r²SCAN+rVV10 predicts that zinc indium telluride (ZnIn$_2$Te$_4$) (I$\bar{4}$, No. 82) has a computed band gap of 1.37 eV. In the lab, it shows a band gap of 1.4 eV (roughly, a direct gap, at an unstated temperature, by optical absorption).

HSE predicts that CaLaNiO4 (I4mm) has a computed band gap of 0.00 eV.